crystal & space group & system & experiment & functional & result \\
\hline
cesium thallium telluride CsTlTe & F$\bar{4}$3m, no. 216 & - & - & PBE & magnetization M 0.00 μB per atom \\
NaCuO & I4/mmm & - & - & PBE & magnetization M 0.00 μB per atom \\
intermetallic ZrAuIn$_{2}$ & P4/mmm, no. 123 & - & - & r2SCAN & theoretical density 10.45 g/cc; decomposition energy (negative if stable) 36 meV atom⁻¹; cohesive energy per atom 3.92 eV atom⁻¹; DOS at E$_{F}$ 0.39 per eV per atom \\
MgSiF6 & R-3 & - & - & HSE06 & calculated E$_{g}$ 10.41 eV \\
orthorhombic cesium lithium gallium phosphide (Cs2LiGaP2) & Ibam & - & - & rev-vdW-DF2 & theoretical density 4.16 g/cc \\
ordered Sc$_{0.5}$Al$_{0.5}$N & P$\bar{4}$m2, no. 115 & - & - & HSEsol & calculated E$_{g}$ 3.32 eV \\
thallium bismuth oxide TlBiO$_{2}$ & P2$_{1}$/m, no. 11 & - & - & r²SCAN+rVV10 & shear elastic modulus 20 GPa; elastic modulus (E) 48 GPa \\
niobium diselenide & P6$_{3}$/mmc, no. 194 & 2D form, 1-layer & - & optB88-vdW & cleaving energy 0.46 J/m² \\
BaO$_{6}$PbSi$_{2}$ & Fm$\bar{3}$m, no. 225 & - & - & HSE06, of the electrons alone, at long wavelengths & refractive index anisotropy (Δn) 0.000; index of refraction 2.170 \\
2H-LiNbS$_{2}$ & P6$_{3}$/mmc, no. 194 & at p = 3 GPa & - & TASK & m$_{e}$* 0.55 m_e \\
Bi2O3 & Pnma & - & Bi2O3 (P21/c): cohesive energy = 3.61 eV per atom (heats of formation); Bi2O3 (monoclinic, P21/c): density = 9200 kg/m³ & PBE & theoretical density 9.00 g/cc; decomposition energy (negative if stable) 47 meV atom⁻¹; cohesive energy per atom 4.03 eV atom⁻¹ \\
rocksalt lead selenide & - & at p = 4 GPa & PbSe (Fm-3m) at ambient pressure: volume = 28.67 Å³/atom (298 K, diffraction) & r²SCAN+rVV10 & V/N 27.2 Å³ per atom \\